Formula  Symmetry  Case  Functional  V/N [Å3/atom]  measured
AgBSe2  C2/c  -  r2SCAN+rVV10  19.7  -
Cs2Pb3Br8  C2/m  -  r2SCAN+rVV10  43.1  -
SrMg2As2  P-3m1  -  MACE-MPA-0 (machine-learned potential)  25.4  -
Sn2TaNbS4  P-6m2  -  r2SCAN  21.1  -
bixbyite-type ytterbium(III) sulfide  -  -  r2SCAN  24.7  Yb2S3 (R-3c): volume = 23.80 Å³/atom (293 K, diffraction)
Fe2PtPdSiGe  P4mm  1/1 superlattice  PET-OMat-S (machine-learned potential)  13.7  -
titanium monoxide  P1  -  r2SCAN+U  10.7  TiO (Fm-3m): volume = 9.89 Å³/atom (diffraction)
GdMnNi4  F-43m  -  r2SCAN  13.7  -
Zr2RhCu3Al2  P3m1  -  HSE06  15.8  -
Ti4InN2S  P-6m2  (11-20) plane strained biaxially by +2.4%  HSEsol  13.2  -
HfNbF6  Fm-3m  -  r2SCAN  17.7  -
CuNi2Te3  P2_1/m  -  r2SCAN+rVV10  21.1  -
LaAuTe  P4/nmm  -  PBEsol  27.8  -
Hf2Co2Ag  P4/mbm  -  r2SCAN  15.8  -
Zn2CdTe3  Cmc2_1  -  SOGGA11-X  31.4  -
Ra3MgTaNbO9  P3m1  -  r2SCAN  14.3  -